compound	symmetry	case	method	remark	average volume per atom [Å^3/atom]	expt.
IrPS	#198	-	r2SCAN	-	15.2	-
GaN2Y	#156	-	AM05	-	14.7	-
AsCdSbSn	#24	-	r²SCAN+rVV10	-	31.1	-
CaIn2Cl6	C2/c	-	r²SCAN+rVV10	-	32.3	-
Al2BaTe4	#66	-	r2SCAN	-	36.2	Al2BaTe4 (P4/nbm): volume = 34.77 Å³/atom (diffraction)
Co4Ir5Ta4	#87	-	r2SCAN	-	14.4	-
CaO6Sc2Zr	#146	at 5 GPa	r²SCAN+D3(BJ)	-	12.0	-
barium pyroborate	#14	-	r2SCAN	-	15.9	-
SeTi2	#12	-	r2SCAN	-	18.3	SeTi2 (Pnnm): volume = 16.46 Å³/atom (diffraction)
MoS3SeW	#160	-	rVV10	doubtful: it relaxed to a cell whose proportions differ from the given one's by over 8%	19.2	-
SSeZr	#156	-	PBE	-	27.7	-
BaLiAgGa	P21/m	2 + 2 superlattice	PBEsol	-	25.7	-
AlAu2GaSe4	#23	-	rev-vdW-DF2	-	24.3	-
In3N2P	P3m1	+2% uniaxial strain along [11-20]	SevenNet-0 (machine-learned potential)	-	19.2	-
Mn3B2	P4/mbm	-	r2SCAN	-	8.8	-
CGeSiSn	#9	at 5 GPa	PET-OMAD-S (machine-learned potential)	-	16.9	-
InMg15	#187	-	r2SCAN	-	22.5	-
AuScSe3Sr	#11	-	r2SCAN	-	24.2	-
IrNi3Pt6Al2	P3m1	-	r2SCAN	-	14.0	-
Cd4S3Te	P3m1	-	r2SCAN	-	27.6	-
Rh10ScZr	#12	-	MACE-MPA-0 (machine-learned potential)	-	15.0	-
GeMg4Ni	#64	-	r2SCAN	-	18.9	-
barium selenide	#160	-	SCAN+rVV10	-	36.1	BaSe (Fm-3m): volume = 35.94 Å³/atom (diffraction)
Ru2Si2Zn	#127	-	r2SCAN	-	13.5	-
bismoclite (bismuth chloride oxide)	-	-	r²SCANh	-	19.0	volume = 18.52 Å³/atom (diffraction)
AgCrF4	P21/c	-	r2SCAN	-	13.2	-
In2AsPO6	R3m	-	PBEsol	-	15.4	-
Ga2TiO5	Cmcm	-	PBEsol	-	11.1	-
SrNiCuAl5	Imm2	-	r2SCAN	-	17.6	-
zinc-blende boron antimonide	-	-	rVV10	-	18.6	-
CeCl8Li2Sn	#2	-	r²SCAN+rVV10	-	26.6	-
ordered HgSe0.875S0.125	#216	-	HSE06	-	29.0	-